NaAg2F4 (#141) / HSE06 hybrid DFT / sizes of the largest moments within atomic spheres (Ag) 0.32 μB
Zn2VO(PO4)2 (I4cm) / HSE06 hybrid DFT / sizes of the largest moments within atomic spheres (V) 0.71 μB / sizes of the largest moments within atomic spheres (O) 0.12 μB; vs observed: ordered moment 0.66 μB (for V, 1.5 K, neutron powder diffraction)
Sr5Ca3CoFe7O24 (Cm) / HSE06 hybrid DFT / sizes of the largest moments within atomic spheres (Fe) 3.54 μB / sizes of the largest moments within atomic spheres (Co) 2.91 μB / sizes of the largest moments within atomic spheres (O) 0.11 μB
CaCu2F6 (#139) / HSE06 hybrid DFT / sizes of the largest moments within atomic spheres (Cu) 0.79 μB
Rb2NiCrS4 (#70) / HSE06 hybrid DFT / sizes of the largest moments within atomic spheres (Cr) 1.49 μB / sizes of the largest moments within atomic spheres (Ni) 1.16 μB
CuFeO(PO4) (Pnma) / HSE06 hybrid DFT / sizes of the largest moments within atomic spheres (Fe) 4.00 μB / sizes of the largest moments within atomic spheres (Cu) 0.76 μB / sizes of the largest moments within atomic spheres (O) 0.23 μB
Ni15O16 (#166) / HSE06 hybrid DFT / sizes of the largest moments within atomic spheres (Ni) 1.88 μB
manganese(III) arsenate (MnAsO4) (#62) / HSE06 hybrid DFT / sizes of the largest moments within atomic spheres (Mn) 3.29 μB
Ac2CoFeO6 (P4/mmm) / HSE06 hybrid DFT / sizes of the largest moments within atomic spheres (Fe) 3.95 μB / sizes of the largest moments within atomic spheres (Co) 0.14 μB
RbCaMnCl6 (#5) / HSE06 hybrid DFT / sizes of the largest moments within atomic spheres (Mn) 3.75 μB
Ra2NiTaO6 (#225) / HSE06 hybrid DFT / sizes of the largest moments within atomic spheres (Ni) 1.52 μB / sizes of the largest moments within atomic spheres (O) 0.10 μB
TcPO5 (C2/c) / HSE06 hybrid DFT / sizes of the largest moments within atomic spheres (Tc) 0.79 μB / sizes of the largest moments within atomic spheres (O) 0.18 μB
Rb2Co3AcF12 (#148) / HSE06 hybrid DFT / sizes of the largest moments within atomic spheres (Co) 2.86 μB
LaCrReO6 (#163) / HSE06 hybrid DFT / sizes of the largest moments within atomic spheres (Cr) 2.42 μB / sizes of the largest moments within atomic spheres (Re) 0.43 μB
Cs2CdFe3F12 (#12) / HSE06 hybrid DFT / sizes of the largest moments within atomic spheres (Fe) 4.10 μB / sizes of the largest moments within atomic spheres (F) 0.12 μB
BaCrO3 (#20) / HSE06 hybrid DFT / sizes of the largest moments within atomic spheres (Cr) 1.70 μB
Cu2V6O15 (#2) / HSE06 hybrid DFT / sizes of the largest moments within atomic spheres (V) 0.55 μB
NiP4O11 (P-1) / HSE06 hybrid DFT / sizes of the largest moments within atomic spheres (Ni) 1.76 μB
Li3Ni3FeO8 (#2) / HSE06 hybrid DFT / sizes of the largest moments within atomic spheres (Fe) 4.02 μB / sizes of the largest moments within atomic spheres (Ni) 0.93 μB / sizes of the largest moments within atomic spheres (O) 0.21 μB
KNa2NiO2 (P21/c) / HSE06 hybrid DFT / sizes of the largest moments within atomic spheres (Ni) 0.91 μB
BaMnSn2F8 (#2) / HSE06 hybrid DFT / sizes of the largest moments within atomic spheres (Mn) 4.21 μB
Li5Mn3(PO4)4 (#6) / HSE06 hybrid DFT / sizes of the largest moments within atomic spheres (Mn) 4.18 μB
MnNbVO6 (#8) / HSE06 hybrid DFT / sizes of the largest moments within atomic spheres (Mn) 4.15 μB / sizes of the largest moments within atomic spheres (V) 0.11 μB
SrGe2F11 (#46) / HSE06 hybrid DFT / sizes of the largest moments within atomic spheres (F) 0.47 μB
ZnRhF6 (#148) / HSE06 hybrid DFT / sizes of the largest moments within atomic spheres (Rh) 0.63 μB
CaCu2O3 (#65) / HSE06 hybrid DFT / sizes of the largest moments within atomic spheres (Cu) 0.67 μB; vs observed: CaCu2O3 (orthorhombic pseudo-ladder, Pmmn): ordered moment 0.2 μB (single crystal, for Cu, neutron diffraction)
Tl3PaF7 (#8) / HSE06 hybrid DFT / sizes of the largest moments within atomic spheres (Pa) 0.78 μB
K6NiBr8 (#225) / HSE06 hybrid DFT / sizes of the largest moments within atomic spheres (Ni) 1.69 μB
Sr2RhIr3Sb4 (#115) / HSE06 hybrid DFT / sizes of the largest moments within atomic spheres (Rh) 0.44 μB / sizes of the largest moments within atomic spheres (Ir) 0.27 μB
Cs3CoI5 (#62) / HSE06 hybrid DFT / sizes of the largest moments within atomic spheres (Co) 2.60 μB
NiMoO(PO4)2 (Pnma) / HSE06 hybrid DFT / sizes of the largest moments within atomic spheres (Ni) 1.71 μB
Li2AgRhF8 (#65) / HSE06 hybrid DFT / sizes of the largest moments within atomic spheres (Rh) 0.61 μB / sizes of the largest moments within atomic spheres (Ag) 0.59 μB / sizes of the largest moments within atomic spheres (F) 0.11 μB